crystal  symmetry  case  method  Pourbaix decomposition energy at pH 7 and 1.23 V [eV atom⁻¹]  fraction of non-O, non-H atoms dissolved or released as gas at pH 7 and 1.23 V [%]  V(O-containing solid products)/V(parent) at pH 7, E = 1.23 V
Sc4N3S  R-3m  pH: 7  a Pourbaix diagram (r²SCAN, with tabulated energies of ions and oxides)  3.80  50  1.2
Mg4BeSi10O25  Cc  pH: 7  a Pourbaix diagram (r²SCAN, with tabulated energies of ions and oxides)  0.11  93  0.0